Crystal; Symmetry; System; Functional; Cell volume per atom [Å^3/atom]; measured
NbMnCu6Se8; F-43m; -; r2SCAN meta-GGA; 22.4; -
filled beta-Mn-type Pd2Mo3N; -; -; r2SCAN meta-GGA; 13.2; volume 13.20 Å³/atom (diffraction)
Si7C; Pmm2; -1.2% uniaxial deformation along [010]; PET-MAD-S 1.6 (machine-learned potential); 17.1; -
AuAsTe; P-1; -; r2SCAN+rVV10; 25.5; -
AlRu2Si; P4/mmm; -; r2SCAN meta-GGA; 12.7; -
Sc2VPO8; I-4m2; at 3 GPa; PET-OMat-S (machine-learned potential); 11.3; -
SnPd2Mg; Fm-3m; -; r2SCAN meta-GGA; 16.7; -
Ti3HfO8; Immm; +0.8% uniaxial deformation along [100]; DFT (PBEsol); 10.9; -
AlScMgSe4; Imma; -; r2SCAN meta-GGA; 23.3; -
VCuKRbSe4; P2/c; -; r2SCAN+rVV10; 26.9; -
VRu3; Pm-3m; -; DFT (PBEsol); 13.3; -
SnSr3; Pm-3m; -; r2SCAN meta-GGA; 38.2; -
SnPbNa2Cl6; R3; -3% uniaxial deformation along [0001]; AM05; 28.7; -
Al2CO; P-4m2; -; r2SCAN meta-GGA; 11.1; -
RhSc2O5; C2/m; -; r2SCAN meta-GGA; 11.5; -
U2CsO6; P-1; -; r2SCAN+U; 18.5; U2CsO6 (R-3): volume 18.29 Å³/atom (diffraction)
Co3Ti2Si2; R3m; -; r2SCAN meta-GGA; 12.5; -
Co6Mo2P3; Pmmn; -; r2SCAN meta-GGA; 11.4; -
In4NP2Bi; Pmm2; -; PET-OMAD-S (machine-learned potential); 25.0; -
ζ-Nb4C3; -; -; r2SCAN meta-GGA; 12.5; -
CuMgAs; Pnma; -; r2SCAN meta-GGA; 16.2; CuMgAs (P4/nmm): volume 16.31 Å³/atom (diffraction)
V2Fe3P6O24Te; P1; -; r2SCAN+U; 12.1; -
SrSiO3; Pm-3m; -; optPBE-vdW; 10.1; SrSiO3 (C2/c): volume 14.87 Å³/atom (293 K, diffraction)
Dy2OS2; Pnma; -; r2SCAN meta-GGA; 19.9; volume 19.77 Å³/atom (diffraction)